Calculated properties

Q: What does HSE06 give for orthorhombic SmAlO$_{3}$ (remark: 4f levels left out)?
A: The theoretical least direct gap is 6.21 eV and the theoretical band gap with spin-orbit coupling is 6.17 eV.

Q: What does r2SCAN give for Ba3Bi2O6 (I4/mmm)?
A: The theoretical least direct gap is 1.29 eV and the theoretical band gap with spin-orbit coupling is 0.68 eV.

Q: What does HSE06 give for Ti3W2O12 (Pbcn)?
A: The theoretical least direct gap is 3.87 eV, the theoretical band gap with spin-orbit coupling is 3.75 eV, the density is 4.18 g/cm³ and the energy above competing phases is 77 meV/atom.

Task: estimate the HSE06 result for orthorhombic Fr$_{2}$VAs$_{2}$ (#72).
Answer: theoretical least direct gap 0.87 eV and theoretical band gap with spin-orbit coupling 0.90 eV

Task: estimate the r2SCAN+U result for CaV3O8 (P21/m).
Answer: theoretical least direct gap 0.93 eV

Task: estimate the HSE06 result for Dy4B6O15 (C2/c) (remark: 4f levels left out).
Answer: theoretical least direct gap 7.34 eV

Task: estimate the HSE06 result for monoclinic Sr$_{2}$GaSbO$_{6}$ (#14).
Answer: theoretical least direct gap 3.25 eV, theoretical band gap with spin-orbit coupling 3.25 eV and theoretical least direct gap with spin-orbit coupling 3.25 eV
Experiment gives Sr2GaSbO6 (B-site ordered tetragonal double perovskite, I4/m) a band gap of 3.83 eV (powder, 300 K, diffuse reflectance).

Task: estimate the GW (G0W0 from r2SCAN) result for pyrochlore Ca$_{2}$Ta$_{2}$O$_{7}$.
Answer: theoretical least direct gap 4.62 eV, quasiparticle weight at valence top 0.76, quasiparticle weight at conduction bottom 0.80, theoretical band gap with spin-orbit coupling 4.56 eV and theoretical least direct gap with spin-orbit coupling 4.56 eV

Task: estimate the HSE06 result for orthorhombic VCoP (#62).
Answer: theoretical least direct gap 0.59 eV

Q: What does HSE06 give for orthorhombic CdBeO$_{2}$ (#33)?
A: The theoretical least direct gap is 3.11 eV and the theoretical band gap with spin-orbit coupling is 2.90 eV.

Q: What does HSE06 give for KPo$_{2}$Y (R-3m)?
A: The theoretical least direct gap is 2.48 eV, the theoretical band gap with spin-orbit coupling is 0.80 eV and the theoretical least direct gap with spin-orbit coupling is 1.61 eV.

Q: What does G0W0 from r2SCAN give for chalcopyrite AgAlTe$_{2}$ (r2SCAN+rVV10 optimized structure)?
A: The theoretical least direct gap is 2.34 eV.
When AgAlTe2 (I-42d) is measured, the band gap is 2.27 eV (chalcopyrite, direct).